Formula  Space group  System  experiment  Method  Remark  Result
CrMoCN  No. 156  (11-20) face, 7.0-Å-thick slab  -  r2SCAN+rVV10  -  vacuum work function 4.18 eV
ordered SrS$_{0.5}$Se$_{0.5}$  No. 123  -  -  r2SCAN meta-GGA  -  minimum optical phonon frequency ω$_{min}$ at the Γ point (imaginary modes negative) 76.75 cm-1; average κ$_{L}$ at room temperature 8.251 W m⁻¹ K⁻¹; in-plane (⊥ c) lattice thermal conductivity at room temperature 8.430 W m⁻¹ K⁻¹; lattice thermal conductivity κ$_{L}$ along c at room temperature 7.894 W m⁻¹ K⁻¹; Tr(κ$_{L}$)/3 at room temperature with zero isotopic mass variance 8.420 W m⁻¹ K⁻¹
orthorhombic phosphorus(010)/cubic silicon(100), lattice match 4  -  -  -  r2SCAN+rVV10  -  ideal work of separation (W$_{sep}$) 0.984 J m-2; shortest nearest-neighbour distance across the interface 2.28 Å; interface dipole 0.265 eV
CsAuSe  No. 63  -  -  r2SCAN+rVV10  -  m$_{e}$*[001] 0.29 m_e; m$_{e}$*[010] 0.30 m_e; electron effective mass m$_{e}$* along the a direction 1.1 m_e
C$_{5}$HF$_{4}$N  No. 62  -  -  r2SCAN+rVV10  -  centroid of the C-projected phonon DOS 917 cm-1; centroid of the H-projected phonon DOS 1638 cm-1; centroid of the N-projected phonon DOS 738 cm-1; centroid of the F-projected phonon DOS 354 cm-1
Pb$_{2}$SnS$_{2}$Cl$_{2}$  No. 12  -  -  r2SCAN+rVV10  -  energy above the ground-state hull 116 meV/atom; E$_{coh}$ per atom 3.49 eV atom⁻¹; volumetric mass density 5.46 g/cm3; ΔE$_{f}$ with SOC -0.789 eV atom⁻¹
ScRuH3  Cmc21  -  -  r2SCAN meta-GGA  -  mean Bader charge on scandium atoms 1.75 e; mean Bader charge on ruthenium atoms -0.34 e; mean Bader charge on hydrogen atoms -0.47 e
Ti$_{3}$Se$_{2}$  No. 139  2D form, 2 layers thick  -  DFT-LDA  -  cleavage energy E$_{cl}$ 0.32 J m-2
YVO$_{3}$  No. 15  -  -  r2SCAN+U  -  root-mean-square displacement of Y along one axis at 298 K 0.071 Å; root-mean-square displacement of V along one axis at 298 K 0.059 Å; root-mean-square displacement of O along one axis at 298 K 0.079 Å
Zn3TeSe2O4  P1  -  -  r2SCAN+rVV10  -  ΔE$_{f}$ -1.12 eV atom⁻¹
YRuRh2B  P4/mmm  -  -  r2SCAN meta-GGA  -  calculated bandgap 0.00 eV
RbFeF$_{6}$  No. 166  up-up-down spin configuration  -  r2SCANh  -  total magnetic moment per atom 0.12 μB per atom
Rb$_{2}$CuCrCl$_{6}$  No. 164  up-up-down spin configuration  -  ωB97X  -  calculated bandgap 7.10 eV
K4(CO3)2·3H2O  C2/c  -  -  r2SCAN and r2SCAN+rVV10  -  static dielectric constant ε$_{0}$ 6.4
cubic aluminum arsenide (110)/B3 beryllium telluride (110) interface  -  -  -  r2SCAN+rVV10 with HSE06 band edges  -  valence band step from BeTe to AlAs -0.25 eV
ScTaAu8  P4/m  -  -  PET-MAD-S 1.6 (machine-learned potential)  -  ΔE$_{f}$ -0.31 eV atom⁻¹
MgHfNiIr  No. 216  -  -  r2SCAN meta-GGA  -  abs. cross section per particle volume (small sphere in water, 400–700 nm) 20 μm²/μm³; abs. cross section per particle volume (small sphere in water, 700–1350 nm) 6.7 μm²/μm³
Co$_{2}$NiCu  No. 99  -  -  r2SCAN meta-GGA  -  unscreened intraband plasma energy 6.71 eV; smallest principal Drude plasma energy ħω_p 6.56 eV; first (lowest) plasmon energy 11.48 eV; plasmonic figure of merit −ε′/ε″ at 633 nm 0.77; solar absorptance of an opaque sample 28 %; visible light transmittance of a 10 nm film 25 %
K3Ta2S11  C2/c  -  K3Ta2S11 (P21/c): band gap 2.21 eV (powder, diffuse reflectance)  r2SCAN meta-GGA  -  r2SCAN gap without SOC 1.91 eV
Y$_{5}$Ir$_{3}$  No. 193  (10-10) face, outermost layer Y, subsurface Y and Ir and, on the other side, outermost layer YIr, subsurface Y  -  r2SCAN meta-GGA  -  avg. surface energy γ$_{s}$ 1.25 J m-2; directionally averaged mean tensile surface stress f 1.2 N/m
Pb$_{2}$Sn$_{6}$Se$_{7}$S  No. 8  -  -  HSE06 hybrid DFT  doubtful: it includes the strain energy of another functional's geometry  ΔE$_{mix}$ vs. Pm PbSn$_{3}$S$_{4}$ and Pm PbSn$_{3}$Se$_{4}$ 1.650 meV/atom
Rb$_{2}$KVCl$_{6}$  No. 12  -  -  r2SCAN+U+rVV10 shifted to the HSE06 gap  -  zero-frequency electronic refractive index 1.67; clamped-ion dielectric permittivity ε(∞) 2.77; 589 nm refractive index 1.69; long-wavelength Δn 0.009; Δn at 589 nm 0.009; Abbe number V$_{d}$ 31
RbAgCu2I4  I222  -  -  r2SCAN+rVV10  -  energy separation between the two highest valence bands 0.54 eV
CrGe2F6  P-1  sheet, 1 layer  -  r2SCAN+rVV10  -  surface ionization energy 4.05 eV